| Compound | Symmetry | System | experimental value | Functional | Remark | Result |
|---|---|---|---|---|---|---|
| (0001) rhombohedral silver bismuth diselenide surface | - | terminated by a half layer of Ag over Se | - | r²SCAN | - | surface energy 0.39 J/m2 |
| orthorhombic lead monoxide (PbO) | Pmn2_1, no. 31 | - | PbO (litharge, P4/nmm): formation enthalpy -217.3 kJ/mol (298 K); PbO (phase not stated): cohesive energy 661.5 kJ/mol (standard enthalpy of atomisation at 298 K), density 9.36 g/cm³ (given as specific gravity) | r2SCAN+rVV10 | - | energy above hull 35 meV/atom; cohesive energy 4.21 eV/atom; density 9.86 g/cm³; formation energy with spin-orbit coupling -1.118 eV/atom |
| Ca2Pd2Ag | C2/c | - | - | r²SCAN | without LO-TO splitting | highest zone-center phonon frequency 205 cm-1 |
| (110) orthorhombic Tl2Pd3Se4 surface | Fmmm, no. 69 | 10.8 Å thick film | - | LAK | - | calculated band gap 0.33 eV |
| tetragonal Ti2Nb | I4/mmm, no. 139 | - | - | r²SCAN | - | net magnetic moment 0.00 μB/atom |
| tetragonal La2PdPt4As3 | P-4m2, no. 115 | - | - | r²SCAN | - | mean interband ε2 from 800 to 2500 nm 23 |
| tetragonal Pd6AgSn | P4/mmm, no. 123 | - | - | r²SCAN | - | plasma frequency 5.09 eV; rms Fermi velocity 4.72 ×10⁵ m/s; resistivity times mean free path 10.1 ×10⁻¹⁶ Ω m²; lowest plasma frequency 4.98 eV; highest plasma frequency 5.32 eV; resistivity times mean free path along best axis 8.90 ×10⁻¹⁶ Ω m² |
| orthorhombic SrNbO3 | Cmcm, no. 63 | - | - | r²SCAN | - | interband ε2 (0.5 eV) 0.14; interband ε2 (0.75 eV) 0.69; interband ε2 (1 eV) 1.7; interband ε2 (1.25 eV) 1.3; interband ε2 (1.5 eV) 0.47; interband ε2 (2 eV) 0.61 |
| chalcopyrite MgSnP2 | - | Sb_Sn center, at the defect's most favorable μ limit | - | r2SCAN with HSE06 band edges | - | formation energy with Fermi level at valence band top (charge +1) -0.04 eV; formation energy with Fermi level at valence band top (charge 0) 1.47 eV; formation energy with Fermi level at valence band top (charge -1) 3.41 eV |
| cubic Mn2Al3Si | Fd-3m, no. 227 | - | - | r²SCAN | - | states at the Fermi level 0.30 per eV per atom |
| monoclinic Cr2Co3Ir3 | Pm, no. 6 | - | - | r²SCAN | metallic, and in good metals electrons carry most of the heat | bulk over shear modulus 1.75; longitudinal sound speed 5.18 km/s; transverse sound speed 2.95 km/s; mean sound speed 3.28 km/s; Debye temperature 418 K; minimum lattice thermal conductivity 1.1 W/(m K) |
| Gd3Pt2Tl3 | P-62m | - | - | r²SCAN | - | states at Fermi level with spin-orbit coupling 0.51 per eV per atom |
| a-Al2O3-SiO2-Y2O3 (45.5 mol% Al2O3 and 6.1 mol% Y2O3, balance SiO2) | - | - | - | r²SCAN | a learned potential made the glass | static dielectric constant 7.532 |
| monoclinic ordered BeGeAs0.5P1.5 | C2, no. 5 | temp. 600 K | - | r²SCAN | - | frequency below which heat is carried in 100 nm grains (50%) 90 cm-1; frequency below which heat is carried in 100 nm grains (90%) 204 cm-1 |
| monoclinic C7H5Bi | Pc, no. 7 | - | - | rVV10 | - | formation energy 0.30 eV/atom |
| monoclinic MgAsS3 | C2/m, no. 12 | - | - | r2SCAN + spin-orbit coupling | - | r2SCAN gap with the coupling 2.44 eV |
| Ca5Sn3F | I4/mcm | - | - | r²SCAN | - | plasma frequency 1.48 eV; rms Fermi velocity 2.00 ×10⁵ m/s; resistivity times mean free path 50.6 ×10⁻¹⁶ Ω m²; lowest plasma frequency 1.20 eV; highest plasma frequency 1.91 eV; resistivity times mean free path along best axis 32.6 ×10⁻¹⁶ Ω m² |
| (103) tetragonal CaRu2As2 surface | I4/mmm, no. 139 | terminated by Ru over As | - | r²SCAN | - | tensile surface stress averaged over directions 0.9 N/m |
| NbRh3(110)/TiS3(10-1) | - | - | - | r2SCAN+rVV10 | this method failed a lab check: work of separation | work of separation 2.96 J/m² |
| (103) tetragonal SrFeCoGe2 surface | I-4m2, no. 119 | terminated by a half layer of Fe over Co | - | r²SCAN | - | work function 3.52 eV |
| rhombohedral copper gallium ditelluride (CuGaTe2) | R3m, no. 160 | - | - | r2SCAN+rVV10 | - | mean on site force constant (Cu) 79 N/m; mean on site force constant (Ga) 111 N/m; mean on site force constant (Te) 125 N/m |
| C2/m Al2O3(100) on R-3m LiCoO2(10-14) | - | - | - | r2SCAN+rVV10 | - | work of separation 2.33 J/m²; shortest distance across 1.90 Å; interface dipole 0.557 eV |
| C26H34N2O4S4 | P-1 | - | - | r2SCAN+rVV10 | - | mean electron effective mass 2.10 m_e |
| tetragonal Ca2LaMg | I4/mmm, no. 139 | - | - | r²SCAN | - | resistivity times mean free path along worst axis 108 ×10⁻¹⁶ Ω m² |
| rhombohedral Co5Pt2Ni | R3m, no. 160 | - | - | PBEsol+DMFT | - | largest lasting moment of a d shell in the paramagnet 1.227 μB; largest instantaneous moment of a d shell 1.786 μB |
| NaPuF5 | P-1 | - | - | HSE | - | calculated band gap 3.35 eV |
| Ta2Te3(20-1)/GeSb2Te4(0001) | - | - | - | r2SCAN+rVV10 | this method failed a lab check: work of separation | work of separation 0.25 J/m² |
| tetragonal ordered Cs0.5Rb0.5BaP | P-4m2, no. 115 | - | - | AM05 | without LO-TO splitting | highest zone-center phonon frequency 202 cm-1 |
| Ba3CrO6 | Cmc21 | - | - | HSE | - | formation energy -2.38 eV/atom |
| orthorhombic perovskite barium zirconium trisulfide | - | structure relaxed with r2SCAN+rVV10 | band gap 1.78 eV (powder, diffuse reflectance) | QSGW with the vertex | - | calculated least direct gap 2.20 eV |
| tetragonal LaRhPtSb2 | P4/nmm, no. 129 | - | - | r²SCAN | - | resistivity times mean free path along worst axis 43.7 ×10⁻¹⁶ Ω m² |
| tetragonal PbCdF4 | P4/mmm, no. 123 | - | - | r²SCAN | - | hole mass (in the ab plane) 3.6 m_e; hole mass (along c) 1.6 m_e |